Calculated properties

With r²SCAN, we obtain for Ra2PbTeO6 (space group Fm-3m) a formation energy per atom of -2.1 eV/atom.
With r2SCAN+D3(BJ)-ATM, we obtain for orthorhombic AuFrSe (space group Cmcm) (using the FrAuS cell parameters) a frequency of the lowest Γ-point optical mode (negative values denote imaginary frequencies) of 14.59 cm⁻¹, a ⟨ε∞⟩ of 4.769 and a n_avg (long-wavelength limit, mean over directions) of 2.184.
Calculations on cubic Si4C3Ge (space group P-43m) (-1.5% isotropic strain within the (001) plane) with PBEsol yield an electron-phonon resistivity at 300 K of 40 micro-ohm cm.
With PBEsol, we obtain for tetragonal Ni2CuW (space group I-4m2) a frequency of the lowest Γ-point optical mode (negative values denote imaginary frequencies) of 173.1 cm⁻¹.
Calculations on tetragonal Co2TeO6 (space group P42/mnm) with HSE06 yield a theoretical VBM–CBM gap of 2.9 eV.
Calculations on rhombohedral CrY6O12 (space group R-3) with r²SCAN yield a shear modulus of 63.0 GPa, a modulus of elasticity of 166 GPa, a ν of 0.32, a crystal density of 5.17 g/cm3, a bulk modulus (K) of 155 GPa and a universal anisotropy factor AU of 0.45.
With HSE06 + spin-orbit coupling, we obtain for orthorhombic SnInAuSe3 (space group Cmcm) an intrinsic Seebeck coefficient along the c axis at 300 K of 79 μV K⁻¹, an intrinsic Seebeck coefficient along the c axis at 600 K of -47 μV K⁻¹ and an intrinsic Seebeck coefficient along the c axis at 900 K of -58 μV K⁻¹.
With r2SCAN+rVV10, we obtain for triclinic Au2BaGeSe3S (space group P1) a band gap pressure coefficient of -161 meV/GPa, a theoretical band-gap deformation potential dE_g/d ln V of 5.27 eV, a theoretical slope of the minimum direct gap vs. ln(V/V0) of 5.27 eV and a bulk modulus (K) of 32.8 GPa.
With r2SCAN+rVV10, we obtain for triclinic GaSe2 (space group P-1) an average Ga Bader charge of 1.06 e and an average Se Bader charge of -0.53 e.
Calculations on FeAsSe (space group P21/c) with r2SCANh yield a theoretical smallest valence-to-conduction band separation at the same k-point of 1.33 eV, a theoretical energy gap including spin-orbit interaction of 1.18 eV, a crystal density of 7.49 g/cm3 and an energy relative to the most stable decomposition products of 272 meV atom⁻¹. As measured, FeAsSe (P21/c) has a band gap of 0.6 eV (arsenopyrite type, ceramic, thermal gap, from data at 600-900 K, resistivity versus temperature), a band gap of 0.6 eV (arsenopyrite type, ceramic, thermal gap, from resistivity at 600-900 K, resistivity vs temperature) and a density of 7.24 g/cm³ (arsenopyrite type, 298 K, X-ray density).
With HSE06, we obtain for NiAlGe (space group F-43m) (+2.4% uniaxial strain along [110], other dimensions held) a frequency of the lowest Γ-point optical mode (negative values denote imaginary frequencies) of 195.5 cm⁻¹.
Calculations on a (011)-oriented surface of orthorhombic nickel chromate (space group Cmcm) (on: cation) with r2SCAN+U yield an E_ads(H2O) on a metal or metalloid ion of -1.11 eV, an E_ads(NH3) on a metal or metalloid ion of -1.42 eV and an adsorption energy difference (H2O minus NH3) at a metal or metalloid cation site of 0.31 eV.
With r²SCAN, we obtain for triclinic SrAsO3 (space group P1) a stiffness coefficient c11 of 63.8 GPa, a stiffness coefficient c12 of 42.9 GPa, a stiffness coefficient c13 of 42.6 GPa, a stiffness coefficient c22 of 68.6 GPa, a stiffness coefficient c23 of 48.3 GPa and a stiffness coefficient c33 of 128 GPa.
With r2SCAN+rVV10, we obtain for a-Sn0.54Zn0.31Zr0.08In0.07O1.655 (remark: a learned potential made the glass; this method failed its lab check; its conductivities tend to be low) a κAF at 600 K of 0.940 W/(m·K).
Calculations on melilite-type Be2Y2SiO7 (T = 300 K) with r²SCAN yield a κph of 7.7 W/(m·K), a lattice thermal conductivity κ_pure of isotopically pure material of 7.7 W/(m·K), a κL at 100 nm grain size of 4.6 W/(m·K), a lattice heat diffusivity of 3.0 mm²/s, a constant-volume volumetric heat capacity ρc_v of 2.56 MJ/(m³ K) and an anharmonic phonon linewidth as a percentage of phonon frequency (weighted by heat capacity) of 1.6.
With optB86b-vdW, we obtain for trigonal Pt2Zr2Se7Te (space group P3m1) (+1.5% axial strain in the [1-100] direction) a N(E) within ~0.4 eV of EF of 0.280 states/eV per atom.
With r²SCAN, we obtain for orthorhombic SnAuYS3 (space group Cmcm) (remark: has imaginary modes) a min. phonon freq. (imag. as negative) of -31 cm⁻¹, a highest phonon frequency ω_max of 354 cm⁻¹ and a frequency of the highest longitudinal optical (LO) mode at the Γ point of 353 cm⁻¹.
Calculations on trigonal TlNa2K3F9 (space group P-3m1) with r²SCAN yield a resistivity–mean free path product along the worst axis of 958 ×10⁻¹⁶ Ω m² and a spin polarisation of the current of -100 %.
Calculations on a two-dimensional structure of monoclinic SnV2HfS8 (space group Pm) (2 ML) with rVV10 yield a cleaving energy of 0.4 J m-2.
Calculations on BaP6N12H4 (space group Fmm2) with r²SCAN yield a formation energy per atom of -0.7 eV/atom.
With r2SCAN + spin-orbit coupling, we obtain for rhombohedral Ca2AsP (space group R3m) a hole-band spin splitting of 0.00 meV and a spin splitting of the conduction band of 0.00 meV.
With r2SCAN+rVV10, we obtain for cubic TlFr2SbBr6 (space group Fm-3m) an average Fr Bader charge of 0.89 e, an average Tl Bader charge of 0.67 e, an average Sb Bader charge of 1.40 e and an average Br Bader charge of -0.64 e.
With r2SCAN with HSE06 band edges, we obtain for a zirconium atom occupying a bismuth lattice site (ZrBi) in monoclinic bismuth(III) oxide (space group P21/c) (lattice site 4e (0.07, 0.13, 0.16), growth environment where the defect forms most readily) a defect formation energy at mid-gap of 0.75 eV.
Calculations on rhombohedral CdAg3Na3Br8 (space group R-3m) with HSE06 yield a theoretical smallest valence-to-conduction band separation at the same k-point of 3.62 eV and a theoretical energy gap including spin-orbit interaction of 3.49 eV.
Calculations on N on O's site in BaAgP3O9 (space group P212121) (site 4a at 0.08 0.4 0.77) with r2SCAN with HSE06 band edges (remark: further charges may be stable) yield an ε(0/-) − Ev of 2.06 eV and an Ec − ε(0/-) of 3.07 eV.
With HISS, we obtain for a cobalt atom occupying an aluminum lattice site (CoAl) in 3R-silver aluminate (1 out of 16) a theoretical largest eigenvalue gap in the neighborhood of the Fermi level of 3.634 eV and a theoretical electronic gap between occupied and empty levels of 3.634 eV. As measured, undoped AgAlO2 (R-3m) has an optical gap of 3.6 eV (powder, diffuse reflectance).
Calculations on a CaMoO4 (001)/ZnP2 (001) stack with r2SCAN+rVV10 yield a work per unit area to separate the interface into two free surfaces of 0.616 J m-2, a shortest interatomic distance across the interface of 2.11 Å and a dipole-induced potential shift at the interface of -0.525 eV.
Calculations on tetragonal Cd2OTe (space group I-42d) with HSE06 + spin-orbit coupling yield a Seebeck tensor component Saa at 300 K without doping of -587 μV K⁻¹, a Seebeck tensor component Saa at 600 K without doping of -280 μV K⁻¹, a Seebeck tensor component Saa at 900 K without doping of -194 μV K⁻¹, an intrinsic Seebeck coefficient along the c axis at 300 K of -542 μV K⁻¹, an intrinsic Seebeck coefficient along the c axis at 600 K of -243 μV K⁻¹ and an intrinsic Seebeck coefficient along the c axis at 900 K of -160 μV K⁻¹.
With r2SCAN with the coupling to phonons, we obtain for Y8As3S4 (space group C2/m) a Sommerfeld constant γ from r2SCAN of 15.84 mJ/(mol K²).
Calculations on Rb4CuHg3F12 (space group I4/mmm) with r²SCAN yield an electron band mass of 0.60 m₀.
Calculations on tetragonal Ni2TiB2 (space group I4/mmm) with LDA yield a N(E) within ~0.2 eV of EF of 0.577 states/eV per atom.
With r²SCAN, we obtain for monoclinic Ga2Zn3Te6 (space group C2) a crystal density of 5.55 g/cm3, an energy relative to the most stable decomposition products of 12 meV atom⁻¹ and an E_coh per atom of 2.65 eV/atom.